Simulation summary

HgMgSe2 (P3m1) | r²SCAN+SOC | valence-band spin-orbit splitting ΔSO: 0.33 eV | hole-band spin splitting: 7 meV | α (VB spin splitting): 0.09 eV Å | conduction-band spin splitting: 6 meV | SOC-induced spin-splitting parameter α (conduction band): 0.51 eV Å
Au7LaZn5 (Imm2) | r2SCAN | reflectivity at 450 nm: 63 % | reflectivity at 550 nm: 71 % | reflectivity at 633 nm: 72 % | reflectivity at 650 nm: 72 %
Ge4Hf5 (P63/mcm) | r2SCAN | 400–700 nm absorption cross section per volume of a sphere in water in the small-particle limit: 13 μm²/μm³ | 700–1350 nm absorption cross section per volume of a sphere in water in the small-particle limit: 5.0 μm²/μm³
Cl6MgTi (R-3) | r2SCAN | median ħω of optical transitions: 5.367 eV
AcHgRbSe3 (P21/m) | r²SCAN+rVV10 | E above hull: 29 meV/atom | atomization energy per atom: 3.72 eV atom⁻¹ | mass density: 6.60 g/cc | energy of formation including the spin-orbit interaction: -1.464 eV atom⁻¹
Mn4VZr (R3m) | r2SCAN | unscreened free-electron (Drude) plasma energy: 3.25 eV | minimum Drude plasma frequency over polarization directions: 3.06 eV | lowest-energy plasmon: 16.42 eV | solar absorptance of an opaque sample: 43 % | light transmittance τv of a 10 nm layer: 18 % | hyperbolic window width: 0.00 eV
BaIr4Al4 (I4/mmm) | r²SCAN+rVV10 | mass density: 10.91 g/cc | atomization energy per atom: 6.16 eV atom⁻¹ | N(EF): 0.26 per eV per atom
Mg4OSb2 (I4/mmm) | LDA | bulk modulus B: 71 GPa
BrMoO4Pr (P-1) | r2SCAN (remark: 4f levels left out) | E above hull: 9 meV/atom | mass density: 4.66 g/cc
KMg4O12P3 (Pnnm) | r2SCAN | hole effective mass along the c axis: 6.3 m0 | hole eff. mass (b direction): 15 m0 | a-axis hole effective mass: 37 m0
In3Ni (Pnma) | r2SCAN | colour parameter L*: 85 | a*: 3 | b* value: 0.00 | chroma C*: 3
CoO8S2Sr (R-3) | r²SCAN+U | E above hull: 24 meV/atom | mass density: 3.99 g/cc
AgCuGeHgTe4 (I-4) | r²SCAN+rVV10 | elastic constant C16: -0.5 GPa
mazorite (Ba3O8P2), (01-15) slab, terminated by 3 O over O, from the bulk band edges | r2SCAN | surface ionization potential (IP): 6.41 eV
KBaCu2Sb2 (P21/c), (11-2) surface | r²SCAN+rVV10 | WF: 3.68 eV
Ni5Se8 (F-43m) | r²SCAN+rVV10 | shear modulus: 29 GPa | Young's modulus: 77 GPa
Ag2HgI4 (P-42m) | r²SCAN+rVV10 and r²SCAN | elastic constant C11: 22.9 GPa | elastic constant C12: 16.2 GPa | elastic constant C13: 18.7 GPa | elastic constant C33: 24.4 GPa | elastic constant C44: 8.1 GPa | elastic constant C66: 6.4 GPa
HoMn2Si2 (I4/mmm) | r2SCAN | reflectivity at 450 nm: 47 % | reflectivity at 550 nm: 48 % | reflectivity at 633 nm: 50 % | reflectivity at 650 nm: 51 %
GeMgO3 (P21/m), hole carriers | HSE06+SOC | maximum PF/τ at 300 K: 23 ×10¹⁰ W/(m K² s) | maximum PF/τ at 600 K: 33 ×10¹⁰ W/(m K² s) | maximum PF/τ at 900 K: 35 ×10¹⁰ W/(m K² s)
Eu3I8Sn (R-3m) | r²SCAN+rVV10 | net magnetic moment μ: 1.75 μB per atom
Ta3NbTi2C6 (P3m1) | r2SCAN | lattice parameter a: 3.131 Å | lattice parameter c: 15.31 Å | mass density: 10.27 g/cc | average nearest-neighbor distance: 2.205 Å
BaIrRuSi2 (I-4m2) | r2SCAN | computed band gap: 0.00 eV
La3PdPt2Sn3 (P-62m) | r2SCAN | colour parameter L*: 76 | a*: 2 | b* value: 5 | chroma C*: 6
AsK3S3 (P213) | r²SCAN+rVV10 | linear pressure coefficient of Eg: 18.5 meV/GPa | computed hydrostatic deformation potential of the gap (dE_g/dlnV): -0.36 eV | computed volume deformation potential of the minimum direct band gap: -0.30 eV | hydrostatic bulk modulus: 19.7 GPa
Tb on BP(001) | r2SCAN | γ_int: -2.32 J m-2
CO8Ti3 (P1) | MS-PBEl | electron band mass: 3.32 m0
GeNi6V (P4/mmm) | r2SCAN | ⟨q_Bader⟩(V): 1.17 e | ⟨q_Bader⟩(Ni): -0.22 e | ⟨q_Bader⟩(Ge): 0.14 e
Mg5PtAu4 (P4/mmm) | r2SCAN | colour parameter L*: 94 | a*: 0.00 | b* value: 2 | chroma C*: 2
Ba2NiPdO6 (P-3m1) | PBEsol (remark: doubtful: the cell and its end members may not have kept one structure) | enthalpy of mixing ΔH_mix from the P63/mmc end members BaNiO3 and BaPdO3: -0.031 meV/atom
LuO4V (P4/nbm) | r2SCAN | average volume per atom: 11.2 Å^3/atom; vs experimental value: LuO4V (I41/amd): volume 12.80 Å³/atom (298 K, diffraction)
Bi2CdSn (I-42d) | r²SCAN+rVV10 | reflectance dip wavelength: 660 nm | R at the reflectance dip: 37 %
La2SnSe4 (C2/m) | r2SCAN | formation energy per atom: -1.69 eV atom⁻¹